When calcite-type GaBO<sub>3</sub> is calculated with hybrid DFT (HSE06) (remark: without LO-TO splitting), the highest phonon wavenumber at q = 0 (without LO–TO splitting) is 1270 cm-1.
When KNa2Sb (space group Fm-3m) (at 3 GPa) is calculated with PET-MAD-S 1.6 (machine-learned potential), the atomic volume is 25.4 Å³ per atom.
We ran an optimally tuned hybrid (PBE-based) on TlScS<sub>2</sub> (space group P6<sub>3</sub>/mmc) and found that its optimally tuned α<sub>SR</sub> is 24.7 % and its spread Ω of the Wannier function used in the optimal tuning is 4.37 Å².
When ZrGeSi (space group Cmcm) is calculated with DFT (r2SCAN), the formation energy per atom is -0.65 eV/atom.
We ran B3LYP on zinc-blende BeSe (-2.4% uniaxial strain along [110]) and found that its calculated minimum direct band gap is 5.938 eV. As measured, unstrained BeSe (zincblende, F-43m) has a smallest direct gap of 5.5 eV (direct gap at zone centre).
We ran r2SCAN+U on NaYFe<sub>2</sub>O<sub>6</sub> (space group P2<sub>1</sub>) and found that its formation energy per atom is -2.11 eV/atom.
When NaTaO2 (space group R3m) is calculated with DFT (r2SCAN), the mass density is 8.96 g cm⁻³, the energy above the lowest-energy combination of other phases is 45 meV/atom and the cohesive energy of the solid is 6.09 eV/atom.
We ran r2SCAN+rVV10 on SiCH2Br2 (space group Cc, no. 9) and found that its mass density is 2.90 g cm⁻³, its energy above the lowest-energy combination of other phases is 8 meV/atom and its cohesive energy of the solid is 3.89 eV/atom.
We ran DFT-PBEsol on Al<sub>3</sub>AsSb<sub>2</sub> (space group P3m1) (-1.5% uniaxial strain along [0001]) and found that its lowest zone-center optical phonon frequency (negative if imaginary) is 43.19 cm-1, its directionally averaged lattice thermal conductivity κ<sub>L</sub> at 300 K is 26.07 W m-1 K-1, its lattice thermal conductivity κ<sub>⊥</sub> (normal to c) at 300 K is 28.67 W m-1 K-1, its c-axis phonon thermal conductivity κ<sub>ph</sub> at T = 300 K is 20.87 W m-1 K-1 and its isotopically pure lattice thermal conductivity κ<sub>pure</sub> at 300 K, averaged over x, y and z is 26.44 W m-1 K-1.
We ran hybrid DFT (HSE06) on zinc-blende GaAs (space group F-43m) and found that its calculated minimum direct band gap is 1.403 eV. In experiments on it, the band gap is 1.4 eV (300 K).
We ran r2SCAN with spin-orbit coupling on Bi<sub>2</sub>O<sub>2</sub>Te (space group I4/mmm) and found that its E<sub>inv</sub> (r2SCAN, negative for inverted bands) is 0.71 eV.
When PtBeZn (space group Cmcm) is calculated with DFT (r2SCAN), the atomic volume is 12.2 Å³ per atom.
We ran r2SCAN0 on monoclinic KO<sub>3</sub>Cl (space group P2<sub>1</sub>/m) (+0.75% shear strain between [100] and [010]) and found that its calculated minimum direct band gap is 8.244 eV. Measurements on unstrained KO3Cl (P21/m) find a band gap of 8.0 eV (reflection and photoemission yield spectra).
When Na3Y3Te2Se4 (space group R3m) is calculated with DFT (r2SCAN), the atomic volume is 27.7 Å³ per atom.
When NaTlZn<sub>2</sub>F<sub>6</sub> (space group Pmc2<sub>1</sub>) is calculated with DFT (r2SCAN), the mass density is 6.00 g cm⁻³, the energy above the lowest-energy combination of other phases is 29 meV/atom and the cohesive energy of the solid is 3.67 eV/atom.
We ran DFT (r2SCAN) on Na<sub>2</sub>PdH<sub>2</sub> (space group I4/mmm) and found that its formation energy per atom is -0.32 eV/atom.
When a nanosheet of SnZnSe<sub>2</sub> (two layers, parallel, Se over Zn) is calculated with PBE+D3, the interlayer binding energy E<sub>b</sub> of the two sheets is 0.299 J/m^2.
When Th<sub>2</sub>Pb (space group Pnma) is calculated with DFT (r2SCAN), the calculated E<sub>gap</sub> is 0.00 eV.
We ran DFT-PBEsol on ordered Sc<sub>0.5</sub>Ga<sub>0.5</sub>N (space group R3m) (remark: without LO-TO splitting) and found that its highest phonon wavenumber at q = 0 (without LO–TO splitting) is 639 cm-1.
We ran DFT-PBEsol on Na<sub>2</sub>O (space group Fm-3m) (at 5 GPa) and found that its bulk modulus B is 70 GPa. Experimentally, Na2O (Fm-3m) at ambient pressure has a bulk modulus of 55.6 GPa (synchrotron powder X-ray diffraction in a diamond anvil cell).
When a neutral O vacancy (next to 4 Zn) in MgZn2O3 (space group P21) (24-atom cell) is calculated with DFT-PBE, the average outward movement of the atoms coordinating the defect site is -0.164 Å and the greatest distance moved by any host atom is 0.218 Å.
When Lu2ZrO4Te (space group P4/mmm) is calculated with DFT (r2SCAN), the magnetic moment is 0.00 μ_B/atom.
When SrSn<sub>2</sub>Si<sub>2</sub> (space group P-3m1) is calculated with PET-OMAD-S (machine-learned potential) (remark: without LO-TO splitting), the highest phonon wavenumber at q = 0 (without LO–TO splitting) is 262 cm-1.
We ran DFT-PBEsol on ordered Si<sub>0.5</sub>Ge<sub>0.5</sub> (space group R-3m) and found that its calculated minimum direct band gap is 0.458 eV.